Simulation summary

* C6H6IKO4S (P21/c): r2SCAN+rVV10 energy of exfoliation 14.7 meV/Å², exfoliation energy per atom 14 meV atom⁻¹, ionisation energy I of the free-standing layer 5.42 eV
* TmNbO4 (C2/c): DFT (r2SCAN) vibrational frequency with the highest IR intensity 585 cm⁻¹, integrated intensity of the strongest infrared absorption band 1490 km/mol, sum of IR intensities 6378 km/mol, ωLO,max 846 cm⁻¹
* La2Pd4GeAs3 (P-4m2): DFT (r2SCAN) (remark: metallic, and in good metals electrons carry most of the heat) ratio of bulk to shear moduli (K/G) 3.21, longitudinal sound velocity 4.42 km/s, shear-wave speed cs 2.07 km/s, average sound speed v_avg 2.33 km/s, θD 258 K, lower limit of lattice thermal conductivity 0.66 W/m-K
* Cd2HgZn3S6 (P3m1): DFT (r2SCAN) a 3.968 Å, cell parameter along the c axis 19.75 Å, crystallographic density Dx 5.018 g/cc, mean nearest-neighbor separation 2.397 Å
* C10H18O2 (P21): r2SCAN+rVV10 ΔEf -0.28 eV/atom
* Fe2CoInN (P4/mmm): DFT (r2SCAN) stiffness matrix element C11 350 GPa, stiffness matrix element C12 101 GPa, stiffness matrix element C13 119 GPa, stiffness matrix element C33 292 GPa, stiffness matrix element C44 68.7 GPa, stiffness matrix element C66 88.1 GPa
* HfAg (P4/nmm): DFT (r2SCAN) number of electrons in occupied 5d states per Hf atom 3.1, barycentre of the filled part of the Hf 5d band referenced to the Fermi energy -1.81 eV, number of electrons in occupied 4d states per Ag atom 9.7, barycentre of the filled part of the Ag 4d band referenced to the Fermi energy -5.49 eV
* SrB6 (Pm-3m): r2SCAN with spin-orbit coupling E_inv (r2SCAN, negative for inverted bands) 0.02 eV
* monoclinic Cu2SiS3, Al_Si center, in the growth that favours it most: r2SCAN with HSE06 band edges defect formation energy with EF halfway between the VBM and CBM -0.04 eV
* Sc(0001)/single-layer Bi2Se3: r2SCAN+rVV10 with HSE06 band edges (remark: the sheet didn't stay whole; this method failed a lab check: a barrier's change between two contacts, against spectra) Schottky barrier height for holes 1.344 eV
* TiFe6Ge6 (P6/mmm): DFT (r2SCAN) maximum integrated spin magnetization within an atomic sphere 2.51 μ_B, energy change from the most favourable altermagnetic order to the most favourable competing order -306 meV per magnetic atom; vs measured: ordered moment = 1.68 μB (for Fe, 2 K, powder neutron diffraction)
* TlCu(CO3)(OH) (P63/m): r2SCAN+rVV10 hole effective density of states (Nv) at 300 K 2.2e+20 cm⁻³, valence-band separation Ev1 − Ev2 within the VBM spin channel 0.00 eV, energy spacing ΔE between the α- and β-spin valence-band tops 0.09 eV
* Na2AgSb (Cmcm): hybrid DFT (HSE06) theoretical minimum vertical gap between the valence and conduction bands 1.15 eV, theoretical fundamental gap including spin–orbit effects 1.01 eV, theoretical smallest direct gap including spin–orbit coupling (SOC) 1.11 eV
* Ti(10-10)/single-layer HfS2: r2SCAN+rVV10 (remark: the sheet didn't stay whole) work per unit area to rigidly separate the interface 3.116 J m⁻², interfacial spacing 1.428 Å, WF of the contact 3.844 eV, vacuum level with the sheet relative to that without it 1.300 eV
* HfZrPd6 (P63/mmc): DFT (r2SCAN) Hf 5d partial density of states at the Fermi level per eV per Hf atom 0.23, Zr 4d partial density of states at the Fermi level per eV per Zr atom 0.22, Pd 4d partial density of states at the Fermi level per eV per Pd atom 0.067
* Mo5Si3(110)/HfSe2(0001): r2SCAN+rVV10 (remark: this method failed a lab check: work of separation) W_sep 0.90 J m⁻²
* Sn3Si3C8 (R3m), at 3 GPa: DFT-PBEsol cell volume per atom 11.9 Å3/atom
* Pt4SSe5Te2 (P3m1), Cl_Se center (site 1 of 5), 1 in 15: HSE03 average DOS within approximately ±0.4 eV of the Fermi level 0.262 states/eV per atom
* Ba5Ge2As (I4/mcm): DFT (r2SCAN) shear modulus μ 16.7 GPa, modulus of elasticity 41.8 GPa, Poisson ratio 0.25, crystallographic density Dx 5.05 g/cc, inverse volume compressibility 27.9 GPa, universal anisotropy index A^U 0.28
* Zn4TeSe3 (R3m): r2SCAN+rVV10 ω_max 246 cm⁻¹, highest zone-center longitudinal optical phonon frequency 246 cm⁻¹, ⟨ωph⟩ 148 cm⁻¹, ΘD from the first moment of the phonon DOS 284 K, largest gap in the phonon spectrum 0 cm⁻¹, vibrational zero-point energy 27.5 meV atom⁻¹
* Ta2O5 (C2/m), holes: HSE06 + spin-orbit coupling absolute Seebeck coefficient S(T = 900 K) at doping level N = 1e+18 cm⁻³ 800 μV K⁻¹, absolute Seebeck coefficient S(T = 900 K) at doping level N = 1e+19 cm⁻³ 602 μV K⁻¹, absolute Seebeck coefficient S(T = 900 K) at doping level N = 1e+20 cm⁻³ 404 μV K⁻¹, absolute Seebeck coefficient S(T = 900 K) at doping level N = 1e+21 cm⁻³ 214 μV K⁻¹
* VH2(111)/TiAlN2(001) [rock salt (100)]: r2SCAN+rVV10 W_sep 2.12 J m⁻², minimum interfacial distance 1.84 Å, Φ(film) − Φ(substrate) 2.90 eV
* KNaTe (Pnma), interstitial Te: hybrid DFT (HSE06) charge-state transition level (+1/+2) referenced to the VBM 0.16 eV, charge-state transition level (+1/+2) under the CBM 2.73 eV, charge-state transition level (0/+1) referenced to the VBM 0.33 eV, charge-state transition level (0/+1) under the CBM 2.57 eV, charge-state transition level (-2/0) referenced to the VBM 2.66 eV, charge-state transition level (-2/0) under the CBM 0.23 eV
* TlFe(AsO4)2 (I-4m2): r2SCAN+U effective mass of electrons 4.60 m_e